CaLa2Zn9 (space group R-3m) | DFT (r2SCAN) | interband ε2 (0.5 eV) 107 | interband ε2 (0.75 eV) 65 | interband ε2 (1 eV) 52 | interband ε2 (1.25 eV) 34 | interband ε2 (1.5 eV) 26 | interband ε2 (2 eV) 20
Rb2Mn3Br8 (space group R-3m) | r2SCAN+U+rVV10 | electron mass (in the ab plane) 0.35 m_e | electron mass (along c) 0.37 m_e
Pn-3m SiC2N4(110) on I-42d CuInS2(110) | r2SCAN+rVV10 | work of separation 0.365 J/m² | shortest distance across 2.12 Å | interface dipole -0.205 eV
Ir2Rh5Co (space group No. 139) | DFT (r2SCAN) | theoretical band gap with spin-orbit coupling 0.00 eV
Cd2Rh3Nb (space group No. 123) | DFT-PBEsol | formation energy -0.27 eV/atom
Zn2Pt9Rh (space group No. 123) | DFT (r2SCAN) | net magnetic moment 0.00 μB/atom
P6_3/mmc indium monoselenide (0001)/I-42d cadmium germanium arsenide (110) stack | r2SCAN+rVV10 with HSE06 band edges | valence offset (film less substrate) -0.59 eV | conduction offset (film less substrate) 0.08 eV
ZnAs (space group No. 44) | DFT (r2SCAN) | resistivity times mean free path along worst axis 88.4 ×10⁻¹⁶ Ω m²
RhBaOF4 (space group No. 57) | DFT (r2SCAN) | spin polarisation of current -100 %
Ruddlesden-Popper SnBa2O4 (space group No. 139), +4.5% shear strain between [001] and [100] | hybrid DFT (HSE06) | theoretical band gap 4.45 eV
bytízite (Cu3SbSe3), on the r2SCAN structure | CAM-B3LYP | theoretical band gap 3.82 eV; vs experimental value: optical gap 0.95 eV (roughly, from a Tauc plot for an indirect gap, at room temperature, by optical absorption, on a powder)
Al2PtNb (space group No. 123), +1.5% uniaxial strain along [001] | HISS | density of states within about 0.2 eV of the Fermi level 0.340 states/eV per atom | mean Fermi velocity 5.540 10⁵ m/s